First-principles data

Task: estimate the r²SCAN result for Al$_{2}$ZnPd$_{5}$ [Pbam, #55].
Answer: quadrupole coupling size (Al) 2.95 MHz and highest NQR line (Al) 0.884 MHz

Task: estimate the r²SCAN+rVV10 result for Bi$_{3}$Mg$_{2}$Sr$_{2}$ [C2/m, #12].
Answer: shear modulus 22.8 GPa, Young's modulus 56.5 GPa, Poisson ratio 0.24, density 6.16 g/cm³, hydrostatic bulk modulus 35.5 GPa and universal anisotropy index 0.30

Task: estimate the r²SCAN result for Zr$_{2}$As [P$\bar{6}$2m, #189].
Answer: states at the Fermi level 0.73 per eV per atom

Q: What does r²SCAN give for MnZn$_{3}$Se$_{4}$ [P$\bar{4}$3m, #215]?
A: The energy above hull is 13 meV/atom, the cohesive energy is 3.08 eV/atom and the density is 5.03 g/cm³.

Task: estimate the MN15-L result for Zn$_{3}$Mg$_{3}$Se$_{5}$Te [P3m1, #156].
Answer: hole mass (harmonic mean over directions) 0.346 m_e

Task: estimate the HSE result for Rb2VBr4I2 [C2/m] (remark: doubtful: the cell isn't fully relaxed).
Answer: formation energy -1.35 eV/atom

Task: estimate the PET-OMAD-S (machine-learned potential) result for Ti$_{4}$Ru$_{3}$Be [Im$\bar{3}$m, #229].
Answer: formation energy -0.54 eV/atom

Q: What does r²SCAN+rVV10 give for MgBiNaSe$_{3}$ [P2$_{1}$/m, #11]?
A: The field gradient Vzz (Na) is -0.169 ×10²¹ V/m², the field gradient's asymmetry (Na) is 0.58, the quadrupole coupling size (Na) is 0.426 MHz, the highest NQR line (Na) is 0.225 MHz, the field gradient Vzz (Bi) is 2.53 ×10²¹ V/m² and the field gradient's asymmetry (Bi) is 0.57.

Q: What does r²SCAN give for Pt$_{2}$Pd$_{2}$Ru [R$\bar{3}$m, #166]?
A: The magnetic moment is 0.00 μB/atom.

Task: estimate the GGA-PBEsol result for Cu2CdGeS4 [I-4] (on the lattice of Cu2ZnGeS4) (remark: without LO-TO splitting).
Answer: highest zone-center phonon 388 cm-1
In the lab, unstrained Cu2CdGeS4 (Pmn21) shows a highest zone-centre phonon of 388 cm⁻¹ (powder, 295 K, micro-Raman).

Q: What does r²SCAN+D3(BJ) give for Sc$_{3}$SiS$_{2}$ [Immm, #71] (+1% (001) biaxial strain)?
A: The volume is 18.6 Å³/atom.

Q: What does r²SCAN give for AlIr$_{2}$HfLa [I$\bar{4}$m2, #119]?
A: The field gradient Vzz (Al) is 0.32 ×10²¹ V/m², the field gradient's asymmetry (Al) is 0.00, the quadrupole coupling size (Al) is 1.13 MHz and the highest NQR line (Al) is 0.338 MHz.